Calculated properties

Within DFT-r2SCAN, FeHf2PtSb2 in I-42d, #122 is found to have a calculated E_g^dir (with SOC) of 1.33 eV. Within DFT-r2SCAN, Ni3PtSe6Tl2 in P-3m1, #164 is found to have a CBM effective mass of 0.45 mₑ. Within DFT-r2SCAN, AuGaIn in P4/nmm, #129 is found to have a calculated VBM–CBM gap of 0.0 eV. Within r2SCAN+rVV10, C32H22CuN8O4S4 in P1, #1 is found to have an electric field gradient V_zz at Cu of 3.86 ×10²¹ V/m², an EFG asymmetry parameter η at the Cu site of 0.40, an unsigned quadrupole coupling constant (QCC) of Cu of 20.5 MHz and a highest nuclear quadrupole resonance frequency of copper of 10.5 MHz. La4NiPt3Si4 in C2, #5 was studied in DFT-HSE06, where its calculated VBM–CBM gap equals 0.0 eV. ordered Mg0.2Cd0.8Te in R3m, #160 was studied in r2SCAN shifted to the HSE06 gap with spin–orbit coupling, where its refractive index for 589 nm light polarised normal to the c axis equals 2.86 and its real part of the refractive index for E ∥ c at 589 nm equals 2.90. Within DFT-r2SCAN, Au5GaZn in Cmcm, #63 is found to have an Au 5d orbital occupancy per atom of 9.7, a band center ε_5d − E_F of occupied Au states of -4.71 eV, a Zn 3d orbital occupancy per atom of 10, a band center ε_3d − E_F of occupied Zn states of -7.73 eV, a Ga 4s orbital occupancy per atom of 1.4 and a band center ε_4s − E_F of occupied Ga states of -6.73 eV. Zn3Se2S in Cc was studied in DFT-r2SCAN, where its dimensionless Fröhlich coupling strength for electrons equals 0.427, its polaron binding energy E_pol (electron) equals 15 meV, its polaronic electron mass equals 0.16 mₑ, its hole Fröhlich parameter α_h equals 0.928, its polaron binding energy E_p (holes) equals 32 meV and its mean LO phonon frequency ω_LO equals 34 meV. Within r2SCAN+U, Ca2CuO6Ru in P2_1/c, #14 is found to have a Cu 3d orbital occupancy per atom of 9.0, a band center ε_3d − E_VBM of occupied Cu states of -4.79 eV, a Ru 4d orbital occupancy per atom of 5.5, a band center ε_4d − E_VBM of occupied Ru states of -4.68 eV, an O 2p orbital occupancy per atom of 5.0 and a band center ε_2p − E_VBM of occupied O states of -3.02 eV. Electrons in Na4OI2 in I4/mmm was studied in r2SCAN with spin–orbit coupling, where its Seebeck coefficient at 300 K and a carrier concentration of 1e+18 cm⁻³ equals -338 uV/K, its Seebeck coefficient at 300 K and a carrier concentration of 1e+19 cm⁻³ equals -155 uV/K and its Seebeck coefficient at 300 K and a carrier concentration of 1e+20 cm⁻³ equals -43 uV/K. Within DFT-r2SCAN, Hf2Zn3Al in Fmmm is found to have a volume of 17 Å3/atom. BiIn2Pd8 in C2/m, #12 was studied in DFT-r2SCAN, where its Pd-4d N(E_F) per eV per Pd atom equals 0.36, its In-5s N(E_F) per eV per In atom equals 0.099, its In-5p N(E_F) per eV per In atom equals 0.39, its Bi-6s N(E_F) per eV per Bi atom equals 0.12 and its Bi-6p N(E_F) per eV per Bi atom equals 0.49. Within HSE06 with spin–orbit coupling, electrons in Ba3YInS6 in R-3c is found to have a Seebeck coefficient at 900 K and a carrier concentration of 1e+18 cm⁻³ of -691 uV/K, a Seebeck coefficient at 900 K and a carrier concentration of 1e+19 cm⁻³ of -494 uV/K, a Seebeck coefficient at 900 K and a carrier concentration of 1e+20 cm⁻³ of -304 uV/K and a Seebeck coefficient at 900 K and a carrier concentration of 1e+21 cm⁻³ of -140 uV/K. Within DFT-r2SCAN, AlRu2Y6 in Immm, #71 is found to have a real part of the relative permittivity at 633 nm of -1.3 and an imaginary relative permittivity (2nk) at 633 nm of 21. BaPt2Al2 in P4/nmm was studied in DFT-r2SCAN, where its E_f equals -1.0 eV per atom. Within r2SCAN with HSE06 band edges, N_{As} in AsRuTa in F-43m, #216 (at the chemical potential limit most favorable to the defect) (remark: further charges may be stable) is found to have an energy of formation for net charge -4 with the electron chemical potential at the VBM of 10.10 eV. Within r2SCAN+rVV10, As2Mn5Pt in P2_1/c, #14 is found to have a maximum atomic magnetic moment μ_max of 4.00 μB, a μ_0M of 0.00 T, a modulus of the electron spin polarization P(E_F) of 0.00 % and an energy gain of the FM state over the most stable alternative spin configuration of -65 meV per magnetic atom. Within DFT-r2SCAN, Mg3N4W in Pmn2_1, #31 is found to have a phonon cutoff frequency of 929 cm-1, a phonon band centre of 425 cm-1, an equivalent Debye temperature for the first phonon frequency moment of 815 K, a widest phononic band gap of 127 cm-1, a ZPE of 79.0 meV per atom and a mass-specific isochoric heat capacity at 298 K of 0.448 J/(g K). Within r2SCAN+rVV10, P63/mcm Y5Si3(0001) on P-3m1 Ti2O(0001) is found to have a work of separation W_sep of 3.09 J/m2, a shortest distance across the interface of 2.60 Å and a CPD of -0.85 eV. Within DFT-r2SCAN, Ge2SnY in P4/mmm, #123 is found to have a maximum ρλ over the transport axes of 10.5 ×10⁻¹⁶ Ω m². PtB (platinum monoboride) in P-1, #2 was studied in DFT-r2SCAN, where its imaginary part of the interband dielectric function at 0.5 eV equals 2.0, its imaginary part of the interband dielectric function at 0.75 eV equals 2.6, its imaginary part of the interband dielectric function at 1 eV equals 3.0, its imaginary part of the interband dielectric function at 1.25 eV equals 4.3, its imaginary part of the interband dielectric function at 1.5 eV equals 5.6 and its imaginary part of the interband dielectric function at 2 eV equals 17. MoSi8VW2 in P4/mmm, #123 was studied in PET-OMat-S (machine-learned potential), where its stiffness matrix element C44 equals 172.5 GPa, its Poisson's ratio from the Hill-averaged bulk and shear moduli equals 0.193, its isotropic aggregate V_P equals 7.292 km/s, its transverse acoustic velocity v_T in polycrystalline form equals 4.497 km/s and its Debye temperature Θ_D from the average sound velocity equals 621.0 K. Within vdW-DF-C09, 3R-silver gallium oxide (biaxially strained by -2% in the (0001) plane) is found to have a volume of 12 Å3/atom. As measured, unstrained AgGaO2 (Pna21) has a volume of 13.59 Å³/atom (293 K, diffraction). The (010) surface of CoC4N2H4Cl2 in Cmmm (ending in 2 H over Cl) was studied in r2SCAN+rVV10, where its local magnetic moment of the topmost Co atoms equals 2.55 μB.